Computed values

At the r2SCAN with HSE06 band edges level, an As vacancy (V_As) in chalcopyrite MgSiAs2 (in the growth that favours it most) shows a ΔHf (EF = E_VBM + Eg/2) of 2.85 eV.

At the Boltzmann equation in r2SCAN+rVV10 level, orthorhombic SiS2 shows a r2SCAN BTE coherent share of κ_lat at 300 K of 1.00 %, an anisotropy factor κ_lat(max)/κ_lat(min) at T = 300 K from the BTE with the r2SCAN meta-GGA of 33.02, a lattice thermal conductivity along the least conductive direction at 300 K (BTE, r2SCAN) of 1.07 W/m·K, a mean fractional phonon linewidth at T = 300 K from r²SCAN Boltzmann transport calculations of 1.80 % and a r²SCAN+rVV10 κl,avg at T = 300 K of 12.5 W/m·K.

According to r²SCAN, layered perovskite Sr2IrO4 (remark: In frozen waves, with the same functional and other k-points, the mode nearest to the one at 633 cm⁻¹ lies at 658, so that frequency is doubtful) has a dν/dP of the highest-wavenumber mode of 9.1 cm-1/GPa, a γi of the highest-frequency mode of 1.84, a lowest mode Grüneisen parameter γi, excluding modes below 50 cm-1 of -0.2 and a bulk modulus of 143 GPa. As measured, it has a bulk modulus of 162 GPa (20 K, synchrotron powder XRD in a diamond anvil cell with helium).

According to r²SCAN, CsSc(CO3)2 in C2/c, No. 15 has an E above hull of 20 meV atom⁻¹, an atomization energy per atom of 5.94 eV atom⁻¹ and a calculated density of 3.44 g/cc.

According to r²SCAN, Ba2Sr6RhIn in Fm-3m, No. 225 has a μ_0M_s of 0.002 T and a spin polarisation P(EF) of 12 %.

According to r²SCAN, NaSr3IrO6 in R-3c, No. 167 has a shear modulus μ of 56.8 GPa, an E of 144 GPa, a Poisson ratio (ν) of 0.27, a calculated density of 6.17 g/cc, a bulk modulus of elasticity of 105 GPa and an AU of 0.07.

According to r2SCAN shifted to the HSE06 gap, EuI2·2H2O in C2/c has a n(589 nm) nearly ⊥ ab of 1.79, a real part of the refractive index for E ∥ b at 589 nm of 1.89 and a refractive index n at 4° from [100] (λ = 589 nm) of 1.90.

According to r²SCAN, Fr4TcO5 in I4, No. 79 has a magnetic moment at the Tc site of 0.44 μB.

At the r²SCAN level, U2Mo3Si4 in P2_1/c, No. 14 shows a formation energy from the elements of -0.5 eV atom⁻¹.

At the DD-RSH-CAM level, F on S's site in antifluorite Na2S in Fm-3m shows a charge-state transition level (0/+) referenced to the VBM of 3.87 eV, a charge-state transition level (0/+) under the CBM of 1.07 eV, a charge-state transition level (-/0) referenced to the VBM of 4.56 eV and a charge-state transition level (-/0) under the CBM of 0.39 eV.

At the r²SCAN level, RbNaGeF6 in P312 shows an E above hull of 22 meV atom⁻¹, an atomization energy per atom of 4.17 eV atom⁻¹ and a calculated density of 3.15 g/cc.

According to r2SCAN+U, Co3TeO6 in C2/c has a Bader volume averaged over Co sites of 9.9 Å3, a Bader volume averaged over Te sites of 8.6 Å3 and a Bader volume averaged over O sites of 12.4 Å3.